Computed values

| crystal | symmetry | system | experiment | method | remark | result |
|---|---|---|---|---|---|---|
| chalcopyrite-type CuPN₂ | - | +2.25% uniaxial strain along [110] | - | PET-OMat-S (machine-learned potential) | - | Tr(κL)/3 at 300 K 6.226 W/(m K); lattice contribution to the thermal conductivity normal to the c axis at 300 K 5.560 W/(m K); lattice thermal conductivity κL along c at 300 K 7.558 W/(m K); lattice thermal conductivity (κxx + κyy + κzz)/3 at 300 K with one isotope per element 6.245 W/(m K) |
| Mg4Pd2CuAu | R-3m | - | - | r2SCAN meta-GGA | - | C_abs/V of a small sphere in water (400–700 nm) 25 μm²/μm³; C_abs/V of a small sphere in water (700–1350 nm) 1.4 μm²/μm³ |
| TaVF₆ (tantalum vanadium fluoride) | No. 166 | - | - | r²SCAN+U | - | magnetic moment 0.2 μB per atom |
| PtGeSe | No. 29 | - | density = 10.57 g/cm³ (X-ray density), a = 6.015, b = 6.072, c = 5.992 Å (diffraction, on the paper's own axes) | r2SCAN meta-GGA | - | density ρ 10.33 g cm⁻³; mean distance to the closest neighbouring atom 2.468 Å; cell length a 6.053 Å; b-axis length 6.111 Å; length of lattice vector c 6.025 Å; mean distance between the germanium site and the 4 closest atoms 2.471 Å |
| orthorhombic Bi₂Al₄O₉(100) with a cubic GaAs(110) overlayer, fit 2 | - | - | - | r²SCAN+rVV10 | - | interfacial work of separation 0.599 J/m2; minimum interfacial distance 1.83 Å; interface dipole potential 1.79 eV |
| Sc2GeTe | R-3m | - | - | PET-OMat-S (machine-learned potential) | - | polycrystalline shear modulus in the Voigt-Reuss-Hill approximation 37.55 GPa; Hill Young's modulus EH 94.02 GPa; relative energy E_rel (reference: P63/mmc structure) 20.46 meV atom⁻¹; isotropic Poisson ratio (VRH) 0.252; longitudinal acoustic velocity (polycrystalline average) 4.701 km/s; speed of sound (shear waves, polycrystal) 2.707 km/s |
| CaAg₂MgF₆ (calcium silver magnesium fluoride) | No. 14 | holes | - | r²SCAN + spin-orbit coupling | The holes are so heavy that they may hop rather than move in bands, which the calculation assumes | Seebeck coefficient α for a doping density of 1e+18/cm³ at 300 K 823 μV/K; Seebeck coefficient α for a doping density of 1e+19/cm³ at 300 K 624 μV/K; Seebeck coefficient α for a doping density of 1e+20/cm³ at 300 K 426 μV/K; Seebeck coefficient α for a doping density of 1e+21/cm³ at 300 K 225 μV/K |
| TiTaNbN₃ (titanium tantalum niobium nitride) | No. 156 | at 3 GPa | - | r2SCAN meta-GGA | - | relative change in volume ΔV/V0 -0.928 % |
| Sr2Pt2In | C2/c | - | - | r2SCAN meta-GGA | - | absolute value of the nuclear quadrupole coupling constant of indium 113 MHz; highest In NQR frequency 18.8 MHz |
| C₆H₄N₂S₄ | No. 14 | - | - | r²SCAN+rVV10 | - | Vzz at the N nucleus 7.19 ×10²¹ V/m²; EFG asymmetry parameter η at the N site 0.93; absolute value of the nuclear quadrupole coupling constant of nitrogen 3.55 MHz; highest N NQR frequency 3.50 MHz |
| ordered Ga₀.₂Al₀.₈Sb | No. 44 | at 600 K | - | r²SCAN+rVV10 | - | cutoff frequency for 50% of the phonon heat transport 38 cm^-1; cutoff frequency for 90% of the phonon heat transport 90 cm^-1 |
| Ni₈SbAs₂ | No. 12 | - | - | r2SCAN meta-GGA | - | CIELAB lightness 78; a* (CIELAB colour) 0.00; b* (CIELAB color) 8; C*ab 8 |
| Sc₂AuAs (scandium gold arsenide) | No. 63 | - | - | r2SCAN meta-GGA | - | n(Sc 3d) per atom summed over filled states 1.8; mean energy of the filled scandium 3d states measured from the Fermi level -2.30 eV; n(Au 5d) per atom summed over filled states 9.6; mean energy of the filled gold 5d states measured from the Fermi level -5.13 eV; n(As 4s) per atom summed over filled states 1.6; mean energy of the filled arsenic 4s states measured from the Fermi level -10.93 eV |
| ordered Hf₀.₅Zr₀.₅IrAs | No. 6 | - | - | r2SCAN meta-GGA | - | average electron effective mass 0.08 m0 |
| Zn₂ScAsO₆ | No. 15 | - | - | r2SCAN meta-GGA | - | n(As 4p) per atom summed over filled states 1.1; centroid of the occupied As 4p PDOS (E_VBM = 0) -5.41 eV; n(O 2p) per atom summed over filled states 5.1; centroid of the occupied O 2p PDOS (E_VBM = 0) -2.53 eV |
| Ge₆SeS₅ | No. 8 | - | - | rVV10 | doubtful: it relaxed to a cell whose proportions differ from the given one's by over 8% | average electron effective mass 0.31 m0 |